DFT results

compound, symmetry, case, method, remark, result, experiment
double perovskite La₂NiRuO₆, -, "Sb_Ni, 1 out of 4", r2SCAN, -, total magnetic moment per cell 11 μB; maximum atom-resolved spin moment 1.654 μB, -
Pt₃In₄, Cmmm, -, PET-OMAD-S (machine-learned potential), -, mean atomic volume 19.2 Å^3/atom, -
SrLaGa₃O₇, Cmm2, "F_O, 4d site at (0.15, 0, 0.81), at the chemical potential limit giving the lowest defect formation energy", r2SCAN with HSE06 band edges, -, defect formation energy E^f for a mid-gap Fermi level -0.17 eV, -
A15 Mo₃Ge, Pm-3n, -, isotropic Eliashberg theory in r2SCAN, -, "superconducting critical temperature T_c (isotropic Migdal–Eliashberg, r2SCAN) 1.2 K", superconducting temperature 1.43 K
Sr₂PbO₄, Pbam, -, r2SCAN, -, effective mass of electrons 0.41 mₑ, -
TbPt₄Ag, F-43m, -, r2SCAN, -, incompressibility 187 GPa, -
Cu₂AuPSe₄, I-42m, -, r2SCAN, -, energy above the ground-state hull 58 meV atom⁻¹; cohesive energy (E_coh) 3.21 eV per atom; density ρ 6.45 g/cm3; formation energy with SOC -0.118 eV per atom, -
LiNi₂, Imma, -, HSE06, -, D(E) averaged from about 0.4 eV below to about 0.4 eV above E_F 0.191 states/eV per atom; spin polarisation of the electronic states near the Fermi level 14.49 %; maximum atom-resolved spin moment 1.028 μB, -
AgZnInTe3, Cm, -, r2SCAN+rVV10, -, mean atomic volume 31.6 Å^3/atom, -
K₄MgW₃O₁₂, P-1, "(010) facet, terminated by O over K", r2SCAN, -, occupied surface-state level above the bulk VBM 0.26 eV; directionally averaged tensile surface stress 0.1 N/m, -
cubic barium stannate (100) on top of tetragonal Ba₃TiS₅ (001), -, -, r2SCAN+rVV10, -, interfacial work of separation 1.25 J/m²; minimum distance across the interface d_min 2.33 Å; interface dipole potential step ΔV 0.828 eV, -
FeVO₄, P-1, -, r2SCAN+U+rVV10, -, electric field gradient V_zz at Fe 2.00 ×10²¹ V/m²; η_Q(Fe) 0.37; electric field gradient V_zz at V -2.33 ×10²¹ V/m²; η_Q(V) 0.47; V NQCC (absolute value) 2.93 MHz; highest nuclear quadrupole resonance frequency of vanadium 0.614 MHz, -
KVCl4, I-4, -, HSE06, -, calculated band gap E_g 3.43 eV, -
YNi9Cu2, P4/mbm, -, r2SCAN, -, product of resistivity and electron mean free path along the least favourable axis 24.9 ×10⁻¹⁶ Ω m²; degree of spin polarization of the current 38 %, -
LaB2C2, P4/mbm, -, r2SCAN, -, shear modulus G 120 GPa; Young's modulus 291 GPa, -
NaZnCl3, R-3, on the lattice of NaMnCl3, PBEsol, -, lowest zone-centre optic mode frequency (negative when imaginary) 67.79 1/cm, -
tetragonal tristrontium silicate (110) on top of monoclinic tantalum oxynitride (100), -, -, r2SCAN+rVV10, -, interfacial work of separation 1.58 J/m²; minimum distance across the interface d_min 1.86 Å; interface dipole potential step ΔV -3.42 eV, -
Mg2CdZn2Te5, R3m, -, PET-OMat-S (machine-learned potential), -, formation enthalpy -0.62 eV per atom, -
InGa₃N₃As, Cm, -, r2SCAN+SOC, -, calculated band gap E_g 0.00 eV, -
CrMn₃S₆, R-3, "Zn_Mn (site 2 of 2), 1 out of 9", r2SCAN+rVV10, -, D(E) averaged from about 0.4 eV below to about 0.4 eV above E_F 0.344 states/eV per atom; spin polarisation of the electronic states near the Fermi level 94.16 %; total magnetic moment per cell 22 μB; maximum atom-resolved spin moment 4.152 μB, -
La2MnNi3Ge4, P-4m2, -, r2SCAN, -, logarithmic volume derivative of the magnetic moment 0.59; bulk modulus B 108 GPa, -
Ta₄IrCo, P4/mcc, "Co_Ir⁰, 24-atom cell, chemical potentials of the pure elements", HSE06, doubtful: it includes the strain energy of another functional's geometry, formation energy 1.33 eV, -
CaAl₆(SO₄)₄(OH)₁₂, R-3m, -, r2SCAN+rVV10, -, rms vibrational amplitude of calcium along a single axis at T = 0 K 0.059 Å; rms vibrational amplitude of aluminum along a single axis at T = 0 K 0.045 Å; rms vibrational amplitude of hydrogen along a single axis at T = 0 K 0.134 Å; rms vibrational amplitude of sulfur along a single axis at T = 0 K 0.040 Å; rms vibrational amplitude of oxygen along a single axis at T = 0 K 0.056 Å, -
AgAl(SO₄)₂, C2/m, holes in the valence band, HSE06+SOC, -, absolute Seebeck coefficient S(T = 300 K) at doping level N = 1e+18 cm⁻³ 744 μV K⁻¹; absolute Seebeck coefficient S(T = 300 K) at doping level N = 1e+19 cm⁻³ 546 μV K⁻¹; absolute Seebeck coefficient S(T = 300 K) at doping level N = 1e+20 cm⁻³ 348 μV K⁻¹; absolute Seebeck coefficient S(T = 300 K) at doping level N = 1e+21 cm⁻³ 156 μV K⁻¹, -